PBEsol run on hexagonal TaGa2 (P6/mmm) finished: cell volume per atom = 15.7 Å3/atom
PBE run on zincblende ZnSe, +2% equibiaxial strain in (111) finished: cell volume per atom = 24.4 Å3/atom [observed: unstrained ZnSe (F-43m): volume 22.55 Å³/atom (diffraction)]
HSE06 run on monoclinic CsIr(PO4)2 (C2/m) finished: cell volume per atom = 15.6 Å3/atom
r2SCAN run on cubic Mg3Hg4Pb (Im-3m) finished: cell volume per atom = 22.8 Å3/atom
HSE06 run on tetragonal AgBe2AlTe4 (I-4) finished: cell volume per atom = 26.2 Å3/atom
PBE run on cubic Ru2NbAl (Fm-3m) finished: cell volume per atom = 14.8 Å3/atom [observed: volume 14.43 Å³/atom (diffraction)]
PET-OMAD-S (machine-learned potential) run on tetragonal Sb2GaP2As (I-4m2) finished: cell volume per atom = 25.6 Å3/atom
PET-OMat-S (machine-learned potential) run on marcasite-type FeSe2 (Pnnm) finished: cell volume per atom = 16.6 Å3/atom [observed: volume 16.61 Å³/atom (diffraction)]
r2SCAN run on orthorhombic LiLaTi2O6 (Cmmm) finished: cell volume per atom = 11.8 Å3/atom
AM05 run on tetragonal In (I4/mmm), under uniaxial strain of +1% in the [100] direction finished: cell volume per atom = 26.0 Å3/atom [observed: unstrained In (I4/mmm): volume 25.49 Å³/atom (diffraction)]
r²SCAN+rVV10 run on orthorhombic RbCuS (Cmcm) finished: cell volume per atom = 32.0 Å3/atom
PET-OMAD-S (machine-learned potential) run on orthorhombic Au2Pd2In3Sn (Pmm2) finished: cell volume per atom = 19.2 Å3/atom
B3LYP run on rhombohedral KOCN (R3m) finished: cell volume per atom = 20.6 Å3/atom
r²SCAN+rVV10 run on rhombohedral Tl2BaSe2 (R-3m) finished: cell volume per atom = 33.3 Å3/atom
GFN1-xTB (tight binding) run on wurtzite InN (P63mc), +4.5% biaxial strain in the (0001) plane finished: cell volume per atom = 18.4 Å3/atom [observed: unstrained InN (P63mc): volume 15.39 Å³/atom (diffraction)]
optB86b-vdW run on monoclinic K4In2O3 (C2/m) finished: cell volume per atom = 23.2 Å3/atom
r2SCAN run on hexagonal ScAuGe (P-6m2) finished: cell volume per atom = 18.6 Å3/atom [observed: ScAuGe (P63mc): volume 18.34 Å³/atom (diffraction)]
r²SCAN+U run on tetragonal Li3NiOF3 (P4/mmm) finished: cell volume per atom = 8.5 Å3/atom
PBEsol run on cubic BaCl2 (Fm-3m) finished: cell volume per atom = 31.4 Å3/atom [observed: volume 32.95 Å³/atom (diffraction)]
r2SCAN run on tetragonal Rb2NiO2 (I4/mmm) finished: cell volume per atom = 22.6 Å3/atom [observed: volume 22.82 Å³/atom (diffraction)]
r2SCAN run on WRuRhAl (P4mm) finished: cell volume per atom = 14.0 Å3/atom
r²SCAN+rVV10 run on SrAg (Pnma) finished: cell volume per atom = 30.9 Å3/atom [observed: volume 31.64 Å³/atom (diffraction)]
PBEsol run on InGaN2 (P-4m2) finished: cell volume per atom = 13.3 Å3/atom
LAK run on B2 NiAl (Pm-3m) finished: cell volume per atom = 12.1 Å3/atom [observed: volume 11.96 Å³/atom (diffraction)]